Computed values

[r²SCAN] CrNi6Zn3 [P21/m]: convex hull distance ΔE_hull = 34 meV atom⁻¹, E_coh = 3.70 eV per atom, Fermi-level density of states = 0.78 per eV per atom, unenhanced Sommerfeld coefficient γ = 18.5 mJ/(mol K²), density = 8.77 g cm⁻³
[r²SCAN] ZrRe2 [P63/mmc]: convex hull distance ΔE_hull = 0.0 meV atom⁻¹, E_coh = 7.34 eV per atom, Fermi-level density of states = 0.76 per eV per atom, unenhanced Sommerfeld coefficient γ = 5.37 mJ/(mol K²), density = 14.78 g cm⁻³, energy of formation including the spin-orbit interaction = -0.423 eV per atom [lab value: Sommerfeld coefficient = 12.9 mJ/(mol K²) (at low temperatures, from the heat capacity, on a polycrystal)]
[r²SCAN] GdCr2Al20 [Fd-3m]: convex hull distance ΔE_hull = 3 meV atom⁻¹, E_coh = 3.75 eV per atom, Fermi-level density of states = 0.42 per eV per atom, unenhanced Sommerfeld coefficient γ = 22.5 mJ/(mol K²), density = 3.60 g cm⁻³
[r²SCAN] Ca2Al3Si4 [Cmc21]: convex hull distance ΔE_hull = 194 meV atom⁻¹, E_coh = 3.91 eV per atom, Fermi-level density of states = 0.34 per eV per atom, unenhanced Sommerfeld coefficient γ = 7.20 mJ/(mol K²), density = 2.70 g cm⁻³
[r²SCAN] YScAl [P-62m]: convex hull distance ΔE_hull = 21 meV atom⁻¹, E_coh = 4.25 eV per atom, Fermi-level density of states = 0.75 per eV per atom, unenhanced Sommerfeld coefficient γ = 5.28 mJ/(mol K²), density = 3.56 g cm⁻³
[r²SCAN] YPt4CuAl2 [R-3m]: convex hull distance ΔE_hull = 92 meV atom⁻¹, E_coh = 5.69 eV per atom, Fermi-level density of states = 0.42 per eV per atom, unenhanced Sommerfeld coefficient γ = 8.00 mJ/(mol K²), density = 12.39 g cm⁻³, energy of formation including the spin-orbit interaction = -0.922 eV per atom
[r²SCAN] Ta6Rh5Ir [Immm]: convex hull distance ΔE_hull = 54 meV atom⁻¹, E_coh = 7.37 eV per atom, Fermi-level density of states = 0.69 per eV per atom, unenhanced Sommerfeld coefficient γ = 19.6 mJ/(mol K²), density = 15.85 g cm⁻³, energy of formation including the spin-orbit interaction = -0.535 eV per atom
[r²SCAN] Pt8Zn2Al [C2/m]: convex hull distance ΔE_hull = 68 meV atom⁻¹, E_coh = 5.18 eV per atom, Fermi-level density of states = 0.73 per eV per atom, unenhanced Sommerfeld coefficient γ = 18.8 mJ/(mol K²), density = 17.52 g cm⁻³, energy of formation including the spin-orbit interaction = -0.434 eV per atom
[r²SCAN] VPd2Cu [I4/mmm]: convex hull distance ΔE_hull = 0.0 meV atom⁻¹, E_coh = 4.43 eV per atom, Fermi-level density of states = 0.51 per eV per atom, unenhanced Sommerfeld coefficient γ = 4.76 mJ/(mol K²), density = 9.87 g cm⁻³
[r²SCAN] Ti3Mn4P4 [Immm]: convex hull distance ΔE_hull = 84 meV atom⁻¹, E_coh = 4.57 eV per atom, Fermi-level density of states = 0.56 per eV per atom, unenhanced Sommerfeld coefficient γ = 14.5 mJ/(mol K²), density = 5.62 g cm⁻³
[r²SCAN] TmNiP [P63/mmc]: convex hull distance ΔE_hull = 0.0 meV atom⁻¹, Fermi-level density of states = 0.40 per eV per atom, unenhanced Sommerfeld coefficient γ = 2.85 mJ/(mol K²), density = 8.88 g cm⁻³
[r²SCAN] Sr2EuReO6 [C2/m]: convex hull distance ΔE_hull = 15 meV atom⁻¹, E_coh = 5.77 eV per atom, Fermi-level density of states = 0.51 per eV per atom, unenhanced Sommerfeld coefficient γ = 12.1 mJ/(mol K²), density = 7.04 g cm⁻³, energy of formation including the spin-orbit interaction = -2.732 eV per atom
[r²SCAN] MnRh3Zn4 [P4/mmm]: convex hull distance ΔE_hull = 52 meV atom⁻¹, E_coh = 3.56 eV per atom, Fermi-level density of states = 0.35 per eV per atom, unenhanced Sommerfeld coefficient γ = 6.72 mJ/(mol K²), density = 9.58 g cm⁻³
[r²SCAN] La2Cu3ZnGe4 [P-4m2]: convex hull distance ΔE_hull = 5 meV atom⁻¹, E_coh = 4.23 eV per atom, Fermi-level density of states = 0.28 per eV per atom, unenhanced Sommerfeld coefficient γ = 6.5 mJ/(mol K²), density = 7.44 g cm⁻³
[r²SCAN] Sc2PdSi [P21/m]: convex hull distance ΔE_hull = 39 meV atom⁻¹, E_coh = 5.07 eV per atom, Fermi-level density of states = 0.20 per eV per atom, unenhanced Sommerfeld coefficient γ = 1.84 mJ/(mol K²), density = 4.95 g cm⁻³
[r²SCAN] Sc6BSe5 [C2/m]: convex hull distance ΔE_hull = 0.0 meV atom⁻¹, E_coh = 5.28 eV per atom, Fermi-level density of states = 0.49 per eV per atom, unenhanced Sommerfeld coefficient γ = 13.9 mJ/(mol K²), density = 4.76 g cm⁻³
[r²SCAN] La3PtAg [P-1]: convex hull distance ΔE_hull = 65 meV atom⁻¹, E_coh = 4.66 eV per atom, Fermi-level density of states = 0.88 per eV per atom, unenhanced Sommerfeld coefficient γ = 10.35 mJ/(mol K²), density = 8.15 g cm⁻³, energy of formation including the spin-orbit interaction = -0.588 eV per atom
[r²SCAN] Ce2Ni3OsSi4 [P-4m2]: convex hull distance ΔE_hull = 0.0 meV atom⁻¹, E_coh = 5.69 eV per atom, Fermi-level density of states = 0.49 per eV per atom, unenhanced Sommerfeld coefficient γ = 11.6 mJ/(mol K²), density = 8.06 g cm⁻³, energy of formation including the spin-orbit interaction = -0.817 eV per atom
[r²SCAN] KIrPtGe2 [I-4m2]: convex hull distance ΔE_hull = 0.0 meV atom⁻¹, E_coh = 4.74 eV per atom, Fermi-level density of states = 0.21 per eV per atom, unenhanced Sommerfeld coefficient γ = 2.50 mJ/(mol K²), density = 8.50 g cm⁻³, energy of formation including the spin-orbit interaction = -0.433 eV per atom
[r²SCAN] CsNa4Ag3F12 [Im-3]: convex hull distance ΔE_hull = 10 meV atom⁻¹, E_coh = 3.38 eV per atom, Fermi-level density of states = 0.76 per eV per atom, unenhanced Sommerfeld coefficient γ = 36.0 mJ/(mol K²), density = 4.44 g cm⁻³
[r2SCAN+rVV10] CsUTe2F [P21/m]: convex hull distance ΔE_hull = 7 meV atom⁻¹, E_coh = 4.46 eV per atom, Fermi-level density of states = 0.49 per eV per atom, unenhanced Sommerfeld coefficient γ = 5.75 mJ/(mol K²), density = 5.87 g cm⁻³, energy of formation including the spin-orbit interaction = -1.930 eV per atom
[r²SCAN] Gd3Tl5 [Cmcm]: convex hull distance ΔE_hull = 0.0 meV atom⁻¹, E_coh = 3.21 eV per atom, Fermi-level density of states = 0.53 per eV per atom, unenhanced Sommerfeld coefficient γ = 10.00 mJ/(mol K²), density = 11.4 g cm⁻³, energy of formation including the spin-orbit interaction = -0.457 eV per atom
[r²SCAN] Fe2IrB [Cmcm]: convex hull distance ΔE_hull = 50 meV atom⁻¹, E_coh = 5.85 eV per atom, Fermi-level density of states = 0.45 per eV per atom, unenhanced Sommerfeld coefficient γ = 4.24 mJ/(mol K²), density = 12.15 g cm⁻³, energy of formation including the spin-orbit interaction = -0.181 eV per atom
[r²SCAN] Ta4NbGeB2 [I4/mcm]: convex hull distance ΔE_hull = 2 meV atom⁻¹, E_coh = 7.48 eV per atom, Fermi-level density of states = 0.29 per eV per atom, unenhanced Sommerfeld coefficient γ = 5.36 mJ/(mol K²), density = 13.32 g cm⁻³, energy of formation including the spin-orbit interaction = -0.666 eV per atom